Computed values

compound, symmetry, case, observed, method, remark, result
C₁₄H₂₄Ag₂F₄O₄S₄, "P1̄, no. 2", -, -, r2SCAN+rVV10, -, compression modulus 16 GPa
CaAl₃Ge, "I4mm, no. 107", -, -, DFT-r2SCAN, -, reflectivity at 450 nm 55 %; reflectivity at 550 nm 57 %; reflectivity at 633 nm 54 %; reflectivity at 650 nm 54 %
Mg3ZnSn3, Cmmm, -, -, DFT-r2SCAN, -, hyperbolic window width 0.00 eV; mean imaginary dielectric constant ε₂ due to interband transitions at wavelengths of 800 to 2500 nm 43
C₁₀H₈N₂O₃S, "P1̄, no. 2", -, -, r2SCAN+rVV10, -, occupation n_2p per C atom 2.8; C 2p-band center vs. VBM (occupied states) -4.98 eV; occupation n_1s per H atom 0.7; H 1s-band center vs. VBM (occupied states) -6.05 eV; occupation n_2p per O atom 4.9; O 2p-band center vs. VBM (occupied states) -2.43 eV
Sr2Zn3CdO6, C2, -, -, DFT-PBEsol, doubtful, hole effective mass mh* harmonically averaged over directions 1.064 m0
ScHfNiSi₂, "C2/m, no. 12", -, -, DFT-r2SCAN, -, electric field gradient Vzz at Sc -0.79 ×10²¹ V/m²; Sc quadrupolar asymmetry parameter ηQ 0.27; magnitude of the Sc quadrupole coupling constant 4.22 MHz; highest Sc NQR frequency 0.897 MHz; electric field gradient Vzz at Hf 12.0 ×10²¹ V/m²; Hf quadrupolar asymmetry parameter ηQ 0.53
Cs₂RbNpBr₆, "P2₁/c, no. 14", -, -, r2SCAN+U, -, volume 43.8 Å³/atom
Li₂Pd₅Sn, "I4/mmm, no. 139", -, -, DFT-r2SCAN, -, optical absorption per unit volume of a small spherical particle in water between 400 and 700 nm 19 μm²/μm³; optical absorption per unit volume of a small spherical particle in water between 700 and 1350 nm 5.7 μm²/μm³
zinc-blende BeS, F-43m, +2% uniaxial strain along [110], -, WC, -, calculated Eg^dir 5.299 eV
PbC4N6, Pnma, -, -, DFT-r2SCAN, -, occupation n_2p per N atom 3.8; N 2p-band center vs. VBM (occupied states) -3.54 eV
In₂AlAsSb₂, "F222, no. 22", "under uniaxial strain of +3% in the [001] direction, other dimensions fixed", -, MACE-MPA-0 (machine-learned potential), -, total energy per atom referenced to zero strain 5.554 meV/atom; longitudinal stress in uniaxial tension (+) or compression (−) 2.250 GPa
RbBeAsO₄, "Pna2₁, no. 33", -, -, DFT-r2SCAN, -, electron band mass 0.52 m0
Cs₂AgScI₆, "Fm3̄m, no. 225", -, -, r2SCAN+rVV10, -, average net Bader charge per Cs atom 0.85 e; average net Bader charge per Ag atom 0.45 e; average net Bader charge per Sc atom 1.79 e; average net Bader charge per I atom -0.66 e
Zn₂VN₃, "Cmc2₁, no. 36", -, "Zn2VN3 (alloy, P63mc): band gap 2.15 eV (film, optical transmittance edge)", MN12-SX, -, calculated Eg 2.46 eV
LaV₂O₆(IO₃), "Pbcm, no. 57", "lanthanum on the vanadium site (La_V), Wyckoff site 4c, atomic coordinates 0.47, 0.25, 0", -, r2SCAN with HSE06 band edges, -, free-to-bound emission linewidth at 300 K (electron capture in charge state -1) 0.48 eV
Ca₂Zn₂SiGe, "P6̄m2, no. 187", -, -, PET-OMAD-S (machine-learned potential), -, Hill shear modulus 42.86 GPa; VRH Young's modulus 101.7 GPa; elastic stiffness constant C11 155.2 GPa; elastic stiffness constant C12 29.53 GPa; elastic stiffness constant C13 30.17 GPa; elastic stiffness constant C33 54.56 GPa